Calculated properties

Compound & Space group & Case & Theory & Remark & Result & lab value \\
\hline
orthorhombic GaZrSi & Cmcm & - & r²SCAN & - & magnetic moment per atom 0.00 Bohr magnetons per atom & - \\
monoclinic K$_{5}$CaGePO$_{8}$ & P2$_{1}$ & temperature: 300 & Boltzmann equation in PET-MAD, on a structure that the potential relaxed and DFT didn't & - & relative coherence contribution to the lattice thermal conductivity at 300 K (BTE, machine-learned potential) 57.67 %; relative weight of the four-phonon channel in the scattering of phonons that carry heat, from MLIP-based Boltzmann transport at 300 K 16.7 %; phonon mean free path at which the normalized cumulative κ$_{L}$ reaches 0.5 (BTE with an MLFF, T = 300 K) 3.3 nm; 300 K lattice thermal conductivity (LTC) along a from the Peierls–Boltzmann equation using a machine-learned potential 0.66 W m⁻¹ K⁻¹; κ$_{L}$ along b at 300 K (BTE, MLIP) 0.93 W m⁻¹ K⁻¹; lattice thermal conductivity along [001] at 300 K obtained by solving the BTE with MLIP force constants 0.71 W m⁻¹ K⁻¹ & - \\
rhombohedral Bi$_{6}$AtO$_{12}$ & R$\bar{3}$ & - & r²SCAN+rVV10 & - & valence band effective density of states N$_{v}$ at 300 K 3e+20 cm⁻³; splitting between the top valence band and the next same-spin band 0.35 eV; splitting between the highest spin-up and highest spin-down valence states 0.30 eV & - \\
hexagonal FeSr$_{3}$N$_{3}$ & P6$_{3}$/m & - & r²SCAN & - & electric field gradient V$_{zz}$ at Sr 7.97 ×10²¹ V/m²; quadrupole asymmetry parameter for strontium 0.11; size of the Sr NMR quadrupolar coupling C$_{Q}$ 58.8 MHz; maximum strontium nuclear quadrupole resonance (NQR) frequency 9.79 MHz; electric field gradient V$_{zz}$ at Fe -1.37 ×10²¹ V/m²; quadrupole asymmetry parameter for iron 0.00 & - \\
RbLaNb2O7 & Imma & holes & HSE06 with spin–orbit coupling & The holes are so heavy that they may hop rather than move in bands, which the calculation assumes & Seebeck coefficient at 900 K and a carrier concentration of 1e+18 cm⁻³ 848 uV/K; Seebeck coefficient at 900 K and a carrier concentration of 1e+19 cm⁻³ 650 uV/K; Seebeck coefficient at 900 K and a carrier concentration of 1e+20 cm⁻³ 452 uV/K; Seebeck coefficient at 900 K and a carrier concentration of 1e+21 cm⁻³ 256 uV/K & - \\
SrBiS2F & P4/nmm & Li on Sr's site, in the growth that favours it most & r²SCAN+rVV10 with HSE06 band edges & further charges may be stable; By its imaginary polar vibration the perfect crystal would distort at 0 K, and these numbers are for the undistorted form & formation energy at the VBM for charge state 0 2.01 eV; formation energy at the VBM for charge state -1 2.10 eV & - \\
Ag2B2Se3S & C2 & (210) surface, ending in S over Ag, from the bulk band edges & r²SCAN & - & surface ionization potential 5.53 eV & - \\
In3TeSeS2 & P1 & - & MS0 & - & electronic density of states near the Fermi level (within about 0.4 eV) 0.209 states/eV per atom & - \\
orthorhombic Co$_{2}$Y$_{6}$Sb & Immm & Mössbauer hyperfine parameters of 121Sb & r²SCAN & - & mean IS (vs. InSb) 1.39 mm/s & - \\
Pm$\bar{3}$m RbMnF$_{3}$ (111)/P6$_{3}$/mmc Al$_{5}$C$_{3}$N (0001) heterointerface & - & - & r²SCAN+rVV10 with HSE06 band edges & - & valence-band offset (film minus the substrate) -1.29 eV; conduction-band offset (film minus the substrate) 1.89 eV & - \\
orthorhombic GaPt$_{3}$Pd & Cmcm & - & r²SCAN & - & electric field gradient V$_{zz}$ at Pd -4.48 ×10²¹ V/m²; quadrupole asymmetry parameter for palladium 0.57; size of the Pd NMR quadrupolar coupling C$_{Q}$ 71.6 MHz; maximum palladium nuclear quadrupole resonance (NQR) frequency 20.3 MHz; electric field gradient V$_{zz}$ at Ga 2.46 ×10²¹ V/m²; quadrupole asymmetry parameter for gallium 0.27 & - \\
orthorhombic HgCu$_{2}$SiSe$_{2}$S$_{2}$ & Fmm2 & $\mathrm{F_{Se}}$ & HSE & - & transition level ε(+1/0) measured from the VBM 1.30 eV; transition level ε(+1/0) measured down from the CBM 0.01 eV & - \\
rhombohedral RhRbS$_{2}$ & R$\bar{3}$m & - & HSE & - & computed bandgap 2.19 eV & - \\
tetragonal Ni$_{3}$Mn & I4/mmm & - & r²SCAN & not the ground state & lattice parameter a 3.574 Å; lattice parameter c 7.050 Å & - \\
La2SbSe & Imma & - & TM & - & computed bandgap 0.00 eV & - \\
Fe$_{2}$Mn$_{3}$Ge$_{3}$O$_{12}$ garnet & - & T/K = 300 & r²SCAN+U & - & phonon frequency below which 50% of the heat is carried for a grain size of 100 nm 79 cm⁻¹; phonon frequency below which 90% of the heat is carried for a grain size of 100 nm 361 cm⁻¹ & - \\
Ba2CoSbO6 & I4/mmm & - & r²SCAN+U & - & nearest-neighbour Co–O distance 1.88 Å; nearest-neighbour Sb–O distance 1.98 Å; nearest-neighbour Ba–O distance 2.85 Å & - \\
tetragonal lanthanum silver oxysulfide (LaAgOS) & P4bm & - & r²SCAN & - & √⟨u²⟩ per Cartesian component for Ag at 0 K 0.051 Å; √⟨u²⟩ per Cartesian component for La at 0 K 0.034 Å; √⟨u²⟩ per Cartesian component for O at 0 K 0.057 Å; √⟨u²⟩ per Cartesian component for S at 0 K 0.056 Å & - \\
triclinic C$_{11}$H$_{11}$N$_{3}$S$_{2}$ & P$\bar{1}$ & - & r²SCAN+rVV10 shifted to the HSE06 gap & - & refractive index at 589 nm in a direction 24° from the b axis 1.78; index of refraction at 589 nm for light polarized 40° from the c-axis 1.97; index of refraction at 589 nm along a principal axis tilted 31° from a 2.00 & - \\
tetragonal Dy$_{5}$B$_{2}$C$_{5}$ & P4/ncc & - & r²SCAN & metallic, and in good metals electrons carry most of the heat & Pugh ratio (K/G) 1.53; longitudinal wave speed c$_{L}$ 5.16 km s⁻¹; shear sound velocity 3.05 km s⁻¹; average sound speed v$_{avg}$ 3.38 km s⁻¹; Debye characteristic temperature 410 K; minimum lattice thermal conductivity 1.0 W m⁻¹ K⁻¹ & - \\
orthorhombic Sn$_{2}$Ge$_{4}$SiC & Fmm2 & ε = +2.4% along [001], all other strain components zero & r²SCAN & - & wavenumber of the lowest-lying optical phonon at the Brillouin zone centre (negative if imaginary) 84.30 cm⁻¹ & - \\
La2NiPd4Ga3 & P-4m2 & - & r²SCAN & - & hyperbolic spectral bandwidth Δ(ħω) 0.00 eV; interband ε$_{2}$ averaged over 800–2500 nm 36 & - \\
tolbachite (CuCl2) & C2/m & - & r²SCAN+U+rVV10 & - & size of the Cl NMR quadrupolar coupling C$_{Q}$ 21.6 MHz; maximum chlorine nuclear quadrupole resonance (NQR) frequency 11.0 MHz & - \\
rhombohedral Cd$_{2}$BiSbO$_{6}$ & R3 & - & r²SCAN & - & average volume per atom 13.8 Å³/atom & - \\
tetragonal Cu$_{4}$Zr$_{6}$TiSc & I4mm & - & r²SCAN+SOC & - & computed bandgap 0.00 eV & - \\
tetragonal CaCsAs & P4/nmm & - & r²SCAN & - & average volume per atom 37.3 Å³/atom & - \\
davidlloydite (Zn$_{3}$(AsO$_{4}$)$_{2}$·4H$_{2}$O) & - & - & r²SCAN & - & electric field gradient V$_{zz}$ at As 3.74 ×10²¹ V/m²; quadrupole asymmetry parameter for arsenic 0.44; size of the As NMR quadrupolar coupling C$_{Q}$ 28.1 MHz; maximum arsenic nuclear quadrupole resonance (NQR) frequency 14.5 MHz & - \\
cubic AuV$_{6}$Si & Pm$\bar{3}$ & - & r²SCAN & - & absolute value of the spin moment μ$_{S}$ at the V site (SOC included) 0.37 Bohr magnetons; total spin moment M$_{spin}$ with spin–orbit coupling (SOC) 3.12 μB per formula unit & - \\
GeHfO3 & Pm-3m & at 9 GPa & r²SCAN & - & conduction-band effective mass 0.29 m0 & - \\
tetragonal Fe$_{2}$MnScC & P4/mmm & - & SCAN+rVV10 & - & magnetic moment per atom 0.83 Bohr magnetons per atom & - \\
xenotime terbium(III) phosphate & - & - & r²SCAN & - & formation enthalpy -3.31 eV atom⁻¹ & formation enthalpy -1969 kJ/mol (powder, 298.15 K, oxide-melt solution calorimetry) \\
melt-quenched amorphous Fe$_{0.7}$B$_{0.22}$Nb$_{0.08}$ & - & - & r²SCAN & a learned potential made the glass; this method failed its lab check & phonon thermal conductivity at 300 K 0.85 W m⁻¹ K⁻¹ & - \\